At the r2SCAN level, intermetallic LaY3Au4 (space group No. 166) shows a plasma energy ħω_p of 4.04 eV, a r.m.s. Fermi speed of 5.33 ×10⁵ m/s, a bulk resistivity × electron mean free path of 16.9 ×10⁻¹⁶ Ω m², a minimum unscreened plasma frequency of 4.00 eV, a maximum plasma frequency of 4.13 eV and a product of resistivity and electron mean free path along the most favourable axis of 16.3 ×10⁻¹⁶ Ω m².

According to PBEsol+D3(BJ), Al2O7Rb2Sb2 (space group No. 164) (remark: doubtful: it includes the strain energy of another functional's geometry) has a formation energy from the elements of -2.13 eV/atom.

At the r2SCAN level, intermetallic Ta3Ga2 (space group No. 127) shows a B_0 of 201 GPa.

At the r2SCAN level, AsP2Ta2Zr (space group No. 38) shows an electrical resistivity at 300 K of 66.0 μΩ cm.

According to r2SCAN, AgFSrTe (space group No. 129) has a net magnetization of 0.00 μ_B/atom.

According to DD-r2SCANH with spin-orbit coupling, ZnGa2GeN4 (space group I-42m) has a calculated band-gap energy of 3.43 eV. When ZnGa2GeN4 (alloy, P63mc) is measured, the band gap is 3.02 eV.

At the HSE06 level, Mg on Al's site next to Si on Al's site in alpha-Al2O3 (space group R-3c) shows a binding energy of the complex for (Mg_{Al}–Si_{Al})^+ formed from Mg_{Al}^0 + Si_{Al}^+ (energy cost of separating the pair) of 0.22 eV, a binding energy of the complex for (Mg_{Al}–Si_{Al})^0 formed from Mg_{Al}^- + Si_{Al}^+ (energy cost of separating the pair) of 0.55 eV and a binding energy of the complex for (Mg_{Al}–Si_{Al})^2- formed from Mg_{Al}^- + Si_{Al}^- (energy cost of separating the pair) of -0.07 eV.

According to r2SCAN, a random alloy of Lu2Ti0.2Sn1.8O7 (space group Fd-3m) has a mean separation between nearest-neighbor titanium and oxygen atoms of 1.96 angstrom and a mean separation between nearest-neighbor tin and oxygen atoms of 2.04 angstrom.

At the r2SCAN level, Cs2PdH6 (space group Fm-3m) shows an E_hull of 0.0 meV per atom, an energy of cohesion of 2.45 eV/atom and a volumetric mass density of 3.45 g/cc.

According to r2SCAN+rVV10 with HSE06 band edges, substitutional chlorine on the sulfur site (Cl_{S}) in GePdS3 (space group No. 12) (site 4i at 0.13 0 0.97) has a zero-phonon line energy E_ZPL for capture of a hole by the defect with charge 0 of 1.77 eV, a reorganisation energy λ for hole capture by a centre of charge 0 of 0.69 eV, an average phonon energy ⟨ħω⟩ for hole trapping at a defect of charge 0 of 23 meV, a lower limit of the Huang-Rhys parameter for hole capture at q = 0 of 30.7, a classical hole capture barrier (q = 0) of 0.41 eV and a peak photon energy emitted if hole capture by the 0 charge state is radiative of 1.07 eV.

According to r2SCAN, intermetallic Y3RuZn2 (space group No. 65) has an elastic stiffness constant C11 of 132 GPa, an elastic stiffness constant C12 of 48.9 GPa, an elastic stiffness constant C13 of 56.5 GPa, an elastic stiffness constant C22 of 137 GPa, an elastic stiffness constant C23 of 57.4 GPa and an elastic stiffness constant C33 of 106 GPa.

According to r2SCAN+rVV10, the copper nickel telluride CuNi2Te3 (space group No. 11) has a CIELAB lightness L* of 75, a CIELAB red-green coordinate a* of 0.00, a CIE 1976 b* coordinate of 13 and a chroma C* of 13.

At the r2SCAN+rVV10 with HSE06 band edges level, F-43m GaP(110) on R3m MoS2(0001) shows a hole barrier from GaP into MoS2 of -0.14 eV and an electron barrier from MoS2 into GaP of 0.66 eV.

According to r2SCAN, the hafnium palladium nickel germanide HfPdNi2Ge2 (space group No. 99) has a calculated band-gap energy of 0.00 eV.

According to r2SCAN, Al4BaF4O16Sr11 (space group No. 89) has a peak center of the strongest Raman line of 687 cm⁻¹, a percent area of the most intense Raman band of 24, a Raman efficiency dS/dΩ of the most intense line of 13 ×10⁻⁹ per cm per sr, a total Raman efficiency S_tot of 56 ×10⁻⁹ per cm per sr and a directionally averaged high-frequency permittivity of 3.22.

At the LDA level, NbV2Zn3 (space group C2/m) shows a DOS within ~0.2 eV of E_F of 0.802 states/eV per atom.

At the r2SCAN level, intermetallic Ti6CoSn2 (space group No. 189) (remark: With all its spins parallel, the crystal lies 30 meV per spin above this order in r2SCAN, which is far less than in the model. So its spins don't follow the model, and none of these values can be relied on) shows a Curie–Weiss temperature of -444 K.

At the r2SCAN level, Li3O4Sb (space group No. 217) shows a volumetric mass density of 4.56 g/cc, a decomposition energy (negative if stable) of 40 meV per atom and an energy of cohesion of 4.31 eV/atom.

According to r2SCAN, the strontium platinum copper antimonide SrPtCuSb2 (space group No. 129) has an absolute value of the nuclear quadrupole coupling constant of copper of 4.45 MHz and a max. NQR freq. (Cu) of 2.23 MHz.

According to r2SCAN, As4BeSi2Zn (space group No. 82) (at 600 K) has a cubic anharmonicity of the forces at classical thermal amplitudes as a percentage of the harmonic term of 21, a percentage contribution of four-phonon processes to the scattering of heat-carrying phonons of 15 and a tunnelling contribution as a percentage of thermal conductivity of 1.

At the r2SCAN+rVV10 level, As11Ge11Se62Te16 glass (remark: a learned potential made the glass; this method failed its lab check; its conductivities tend to be low) shows a thermal conductivity (Allen-Feldman, 600 K) of 0.138 W m-1 K-1.

At the SCAN+rVV10 level, IrNaSSe (space group No. 8) shows an average volume per atom of 18.5 Å3/atom.

According to r2SCAN, intermetallic Ni2Pt3Zn (space group No. 123) has a worst-axis resistivity scaling figure of merit ρ_0 × λ of 13.1 ×10⁻¹⁶ Ω m² and a transport spin polarization of 44 %.

According to r2SCAN+rVV10, the rubidium sodium arsenide Rb5NaAs2 (space group No. 194) has a m* of holes parallel to the (001) plane of 4.4 m_0 and a m*_h,∥c of 3.0 m_0.

At the r2SCAN level, the (110) surface plane of manganese bismuth oxide MnBiO4 (space group No. 141) (5.1 Å film) shows a specific surface energy of 0.47 J m⁻².

At the r2SCAN+rVV10 level, Si0.79C0.13H0.08 glass (2.347 g/cm3) (remark: a learned potential made the glass) shows a Young's modulus (Y) of 127.963 GPa, an average nearest-neighbor bond length of 2.246 angstrom, a formation energy E_f of 0.251 eV/atom and a P of -1.440 GPa.

At the HSE06+SOC level, the interface of Sn0.03125Ge0.96875 with AlSb0.1875As0.8125, coherently strained to (110)-oriented GaAs shows a hole barrier from Sn0.03125Ge0.96875 into AlSb0.1875As0.8125 of 0.900 eV, a calculated bandgap of Sn0.03125Ge0.96875 of 0.579 eV and a calculated bandgap of AlSb0.1875As0.8125 of 1.402 eV.

At the r2SCAN level, AlB2-type B2Mn shows an elastic stiffness constant C11 of 554 GPa, an elastic stiffness constant C12 of 114 GPa, an elastic stiffness constant C13 of 56.3 GPa, an elastic stiffness constant C33 of 300 GPa and an elastic stiffness constant C44 of 125 GPa.

At the r2SCAN+rVV10 level, GeBi2Po4 (space group R-3m) shows a Bi 6p orbital occupancy per atom of 2.8, an occupied Bi 6p band center relative to the valence band maximum of -3.28 eV, a Po 6p orbital occupancy per atom of 4.2 and an occupied Po 6p band center relative to the valence band maximum of -2.49 eV.

At the r2SCAN level, MoO3 (space group P63) (remark: signs depend on the cell's orientation) shows a piezoelectric constant e14 of 1.07 C m⁻², a piezoelectric constant e15 of -2.69 C m⁻², a piezoelectric constant e31 of -0.72 C m⁻² and a piezoelectric constant e33 of -1.81 C m⁻².

According to r2SCAN+rVV10 with HSE06 band edges, a hexagonal Ru(0001)/rhombohedral Sr3P2O8(0001) Schottky contact (remark: this method failed a lab check: a barrier's change between two metals on one substrate) has an electron barrier height of 4.48 eV and a hole barrier height of 3.06 eV.

At the r2SCAN level, W2CoIn (space group Cmcm) (remark: the magnetic order is undecided) shows a net magnetization of 0.00 μ_B/atom.